Computed values

Q: What does DFT-r2SCAN give for calcium ferrite-type MgAl2O4 (Pnma)?
A: The elastic shear modulus is 133 GPa and the elastic modulus is 331 GPa.
As measured, MgAl2O4 (spinel, Fd-3m) has a shear modulus of 109 GPa and a Young's modulus of 275 GPa (polycrystal, 293 K).

Q: What does DFT-r2SCAN give for Sc₆CrBi₂ (#189)?
A: The elastic shear modulus is 43.3 GPa, the elastic modulus is 106 GPa, the Poisson's ratio σ is 0.23, the mass per unit volume is 5.72 g cm⁻³, the modulus of hydrostatic compression is 64.1 GPa and the universal anisotropic index is 0.09.

Q: What does DFT-r2SCAN give for Mg₂RuPt₉ (#123)?
A: The elastic shear modulus is 93.3 GPa, the elastic modulus is 245 GPa, the Poisson's ratio σ is 0.31, the mass per unit volume is 17.4 g cm⁻³, the modulus of hydrostatic compression is 217 GPa and the universal anisotropic index is 0.34.

Q: What does DFT-r2SCAN give for Fe₂(P₂O₇)Cl₂ (#5)?
A: The elastic shear modulus is 10 GPa and the elastic modulus is 24 GPa.

Task: estimate the r2SCAN+rVV10 result for K₂NaH₂IO₆·4H₂O (#2).
Answer: elastic shear modulus 12.3 GPa, elastic modulus 33.0 GPa, Poisson's ratio σ 0.34, mass per unit volume 2.76 g cm⁻³, modulus of hydrostatic compression 32.4 GPa and universal anisotropic index 1.7

Q: What does DFT-r2SCAN give for orthorhombic Mo₂C?
A: The elastic shear modulus is 156 GPa and the elastic modulus is 400 GPa.
Experiment gives it a shear modulus of 139 GPa (ultrasonic pulse-echo) and a Young's modulus of 351 GPa (ultrasonic pulse-echo).

Task: estimate the r2SCAN+rVV10 result for GeS (#87).
Answer: elastic shear modulus 11.0 GPa, elastic modulus 28.3 GPa, Poisson's ratio σ 0.29, mass per unit volume 3.53 g cm⁻³, modulus of hydrostatic compression 20.3 GPa and universal anisotropic index 4.0
When GeS (alpha-SnS type, Pnma) is measured, the bulk modulus is 40.7 GPa. When GeS (amorphous) is measured, the density is 3.31 g/cm³.

Task: estimate the r2SCAN+U result for Co₂FeGeO₆ (#146).
Answer: elastic shear modulus 96.9 GPa, elastic modulus 253 GPa, Poisson's ratio σ 0.31, mass per unit volume 5.92 g cm⁻³, modulus of hydrostatic compression 216 GPa and universal anisotropic index 0.18

Q: What does DFT-r2SCAN give for ordered ScAs₀.₅P₀.₅ (#227)?
A: The elastic shear modulus is 65 GPa and the elastic modulus is 159 GPa.

Q: What does r2SCAN+rVV10 give for Ta₅Te₂ (#139)?
A: The elastic shear modulus is 34.5 GPa, the elastic modulus is 89.9 GPa, the Poisson's ratio σ is 0.30, the mass per unit volume is 13 g cm⁻³, the modulus of hydrostatic compression is 65.2 GPa and the universal anisotropic index is 4.5.

Q: What does r2SCAN+U give for LiFeSe₄O₁₀ (#30)?
A: The elastic shear modulus is 34.3 GPa, the elastic modulus is 85.8 GPa, the Poisson's ratio σ is 0.25, the mass per unit volume is 4.24 g cm⁻³, the modulus of hydrostatic compression is 55.8 GPa and the universal anisotropic index is 0.52.

Q: What does DFT-r2SCAN give for FeRh₅Pd₂ (#139)?
A: The elastic shear modulus is 104 GPa, the elastic modulus is 272 GPa, the Poisson's ratio σ is 0.31, the mass per unit volume is 11.7 g cm⁻³, the modulus of hydrostatic compression is 233 GPa and the universal anisotropic index is 0.72.

Task: estimate the r2SCAN+rVV10 result for Sn₆Te₅S (#12).
Answer: elastic shear modulus 29.8 GPa, elastic modulus 74.0 GPa, Poisson's ratio σ 0.24, mass per unit volume 6.30 g cm⁻³, modulus of hydrostatic compression 47.8 GPa and universal anisotropic index 2.6

Task: estimate the DFT-r2SCAN result for Sc₃Ru₃GeAs₂ (#189).
Answer: elastic shear modulus 89.0 GPa, elastic modulus 226 GPa, Poisson's ratio σ 0.27, mass per unit volume 7.55 g cm⁻³, modulus of hydrostatic compression 166 GPa and universal anisotropic index 0.01

Q: What does r2SCAN+rVV10 give for C₂H₈NO₃P (#19)?
A: The elastic shear modulus is 9.9 GPa, the elastic modulus is 25.9 GPa, the Poisson's ratio σ is 0.30, the mass per unit volume is 1.64 g cm⁻³, the modulus of hydrostatic compression is 20.8 GPa and the universal anisotropic index is 1.6.

Task: estimate the DFT-r2SCAN result for Hf₃GeO₈ (#121).
Answer: elastic shear modulus 54 GPa and elastic modulus 149 GPa